Calculations on Cu2 Mn1 Se4 Si1 [#121] with r2SCAN (remark: without LO-TO splitting) yield a highest phonon wavenumber at q = 0 (without LO–TO splitting) of 400 cm^-1. With r2SCAN, we obtain for In2 Pd1 Pt2 Sn1 Y3 [#38] a 11 component of the elastic stiffness tensor in Voigt notation of 126 GPa, a 12 component of the elastic stiffness tensor in Voigt notation of 90.7 GPa, a 13 component of the elastic stiffness tensor in Voigt notation of 93.2 GPa, a 22 component of the elastic stiffness tensor in Voigt notation of 174 GPa, a 23 component of the elastic stiffness tensor in Voigt notation of 70.9 GPa and a 33 component of the elastic stiffness tensor in Voigt notation of 168 GPa. With r2SCAN, we obtain for Ca1 Cl1 Eu1 N1 [#160] a site-projected magnetic moment of Eu of 6.65 μB and a site-projected magnetic moment of N of -0.11 μB. With LDA, we obtain for S incorporated on the Se sublattice in 1T-HfSe<sub>2</sub> (1/18 substitution) (remark: doubtful: it includes the strain energy of another functional's geometry) an energy of substitution of -0.56 eV. With r2SCAN+rVV10, we obtain for a random solid solution of InGaSe (In fraction 0.104) [#187] an average indium–gallium nearest-neighbour (NN) separation of 2.59 Å, an average indium–selenium nearest-neighbour (NN) separation of 2.63 Å, an average Ga–Ga nearest-neighbor distance of 2.44 Å and an average gallium–selenium nearest-neighbour (NN) separation of 2.46 Å. Calculations on a (110) film of FrTlCl3 (about 8 Å thick, with I for the outermost Cl) with HSEsol yield an ionization potential (IP) of 5.96 eV. Calculations on Fe1 Pt6 Sc1 [#123] with r2SCAN yield an average atomic basin volume of scandium from Bader analysis of 9.0 Å3, an average atomic basin volume of iron from Bader analysis of 9.6 Å3 and an average atomic basin volume of platinum from Bader analysis of 17.2 Å3. Calculations on Ag3 Cd2 Sr1 [#191] with r2SCAN yield a Sr 4d PDOS at E<sub>F</sub> (states/eV/Sr atom) of 0.50, an Ag 4d PDOS at E<sub>F</sub> (states/eV/Ag atom) of 0.035 and a Cd 4d PDOS at E<sub>F</sub> (states/eV/Cd atom) of 0.007. Calculations on Au1 Nb1 Ni1 Zn1 [#99] with r2SCAN yield a Nb 4d PDOS at E<sub>F</sub> (states/eV/Nb atom) of 1.15, a Ni 3d PDOS at E<sub>F</sub> (states/eV/Ni atom) of 0.80, an Au 5d PDOS at E<sub>F</sub> (states/eV/Au atom) of 0.13 and a Zn 3d PDOS at E<sub>F</sub> (states/eV/Zn atom) of 0.008. Calculations on Ge3 Pd5 Sr2 [#72] with r2SCAN yield a ħω_p of 3.05 eV, a v<sub>F</sub>,rms of 4.00 ×10⁵ m/s, a ρλ of 23.1 ×10⁻¹⁶ Ω m², an ω<sub>p</sub>,min of 2.42 eV, a maximum Drude plasma frequency of 3.95 eV and a figure of merit ρλ along the optimal transport axis of 14.5 ×10⁻¹⁶ Ω m². Calculations on Ag2 Sn4 Y3 [#12] with r2SCAN yield a 44 component of the elastic stiffness tensor in Voigt notation of 29.8 GPa, a 55 component of the elastic stiffness tensor in Voigt notation of 24.8 GPa, a 66 component of the elastic stiffness tensor in Voigt notation of 55.1 GPa, a 15 component of the elastic stiffness tensor in Voigt notation of -3.2 GPa, a 25 component of the elastic stiffness tensor in Voigt notation of 9.2 GPa and a 35 component of the elastic stiffness tensor in Voigt notation of -15.7 GPa. With r2SCAN, we obtain for the (201) facet of Bi1 Cu1 O1 Te1 [#129] a work function φ of 3.55 eV. With r2SCAN, we obtain for GaPO4 [Cc] an electron effective mass for density of states calculations of 0.50 m_e, an effective conduction band density of states (300 K) of 9e+18 cm⁻³, an energy separation to the next conduction band of 2.61 eV, a hole mass of 8.7 m_e, a density of states effective mass of holes of 18 m_e and a valence-band effective DOS at 300 K of 1.9e+21 cm⁻³. Calculations on Cu1 Na2 S2 Se2 Si1 [#42] with HSE06 yield a computed E<sub>g</sub> of 0.00 eV. With HSE06, we obtain for Ca2Pd4Sn3 [Cmce] a computed E<sub>g</sub> of 0.00 eV. Calculations on the (011) facet of Na2 O7 S2 [#2] with r2SCAN yield a surface energy γ of 0.21 J m⁻². Calculations on largely disordered LuV on amorphous ZrO2 with 4.5 O/nm² between them with r2SCAN with HSE06 band edges (remark: a learned potential made the glass; doubtful) yield a barrier height Φ<sub>Bp</sub> of 4.481 eV. With r2SCAN, we obtain for Ga3 Ti1 Zn3 [#166] a reflectivity at 450 nm of 54 %, a reflectivity at 550 nm of 55 %, a reflectivity at 633 nm of 56 % and a reflectivity at 650 nm of 56 %. With r2SCAN+rVV10, we obtain for Hg3TeS2F6 [P-3m1] an electron effective mass of 1.60 m_e. Calculations on Ag3 Pt1 Sb1 Te4 [#14] with r2SCAN+rVV10 yield a crystallographic density D<sub>x</sub> of 8.44 g/cm^3, a ΔE vs. competing phases of 41 meV/atom, an energy of cohesion of 3.33 eV atom⁻¹ and a D(E<sub>F</sub>) of 0.26 per eV per atom. With r2SCAN, we obtain for Ge2 Rh1 Tb1 [#71] an unscreened Drude plasma energy of 3.25 eV, a smallest principal value of unscreened ħω_p of 1.91 eV, a lowest plasmon energy of 16.94 eV, a solar absorptance of an opaque sample of 49 %, a daylight transmission at 10 nm thickness of 27 % and a hyperbolic spectral bandwidth Δ(ħω) of 0.00 eV. With r2SCAN, we obtain for Al1 In2 Ir2 Ni1 Ti3 [#38] a V<sub>zz</sub> at the Ni nucleus of -0.60 ×10²¹ V/m², a η of the EFG at Ni of 0.97, a size of the Ni NMR quadrupolar coupling C<sub>Q</sub> of 2.36 MHz, a highest nuclear quadrupole resonance frequency of nickel of 1.35 MHz, a V<sub>zz</sub> at the In nucleus of 8.70 ×10²¹ V/m² and a η of the EFG at In of 0.27. With r2SCAN, we obtain for Al1 As3 Ca3 [#62] a Fröhlich coupling constant α for electrons of 0.871, an electron polaron binding energy E<sub>p</sub> of 25 meV, an electron-polaron mass m<sub>pol</sub> of 0.44 m_e, a Frohlich coupling strength for holes of 0.939 and an E<sub>bind</sub> of the hole polaron of 27 meV. Calculations on black ZnP<sub>2</sub> with r2SCAN yield a thermal-expansion term (dE_g/dT)_TE at 300 K of 0.00 meV/K, a band gap shift due to zero-point lattice expansion of -1 meV and a thermal expansion (TE) correction to the static-lattice bandgap at 300 K of -1 meV. Calculations on Cl1 Cu1 K4 O15 V5 [#75] with r2SCAN+U yield a mean atoms-in-molecules (AIM) charge on K of 0.89 e, a mean atoms-in-molecules (AIM) charge on Cu of 1.32 e, a mean atoms-in-molecules (AIM) charge on V of 2.28 e, a mean atoms-in-molecules (AIM) charge on O of -1.03 e and a mean atoms-in-molecules (AIM) charge on Cl of -0.76 e. With r2SCAN, we obtain for Ca3 Rh2 Zn3 [#63] a shortest Rh–Zn distance of 2.47 Å, a shortest Ca–Zn distance of 2.96 Å and a shortest Ca–Rh distance of 3.02 Å. Calculations on vanadium incorporated on the Zn sublattice in defect chalcopyrite ZnAl<sub>2</sub>Te<sub>4</sub> (under the most favorable growth conditions for the defect) with r2SCAN+rVV10 with HSE06 band edges (remark: further charges may be stable) yield a defect formation energy at the valence band maximum (q = +2) of 0.58 eV, a defect formation energy at the valence band maximum (q = +1) of 0.10 eV, a defect formation energy at the valence band maximum (q = 0) of 0.96 eV, a defect formation energy at the valence band maximum (q = -1) of 3.08 eV and a defect formation energy at the valence band maximum (q = -2) of 5.82 eV. With r2SCAN+SOC, we obtain for Zr5Cr [P4/mmm] an orbital moment of Cr for c-axis magnetisation of -0.032 μB and a Cr orbital moment for magnetization along the a axis of -0.032 μB. With r2SCAN shifted to the HSE06 gap, we obtain for Ir1 K1 O8 P2 [#12] a computed excess of the optical onset over the energy gap of 0.01 eV, an optical absorption edge at 10 μm⁻¹ (direct transitions only) of 1.60 eV and a theoretical maximum power conversion efficiency of a 0.5 μm thick solar cell from direct absorption of 31.1 %. Experimentally, Ca1 Li1 O4 P1 (P31c) has a volume of 11.63 Å³/atom (diffraction). Calculations on Ca1 Li1 O4 P1 [#159] with r2SCAN yield a volume per atom of 11.6 A^3/atom. Calculations on Fm-3m Au(110) on P-3m1 CaZn2As2(0001) with r2SCAN+rVV10 (remark: this method failed a lab check: work of separation) yield an ideal work of separation of 1.50 J m⁻². Calculations on O6 Pb1 Pt1 Ti1 [#163] with r2SCAN shifted to the HSE06 gap yield a refractive index n (λ → ∞) of 2.74, an ε<sub>inf</sub> of 7.52, an optical constant n at 589 nm of 3.36, a long-wavelength birefringence of 0.115, a birefringence at 589 nm of 0.067 and an optical absorption edge at 1 μm⁻¹ (direct transitions only) of 1.85 eV.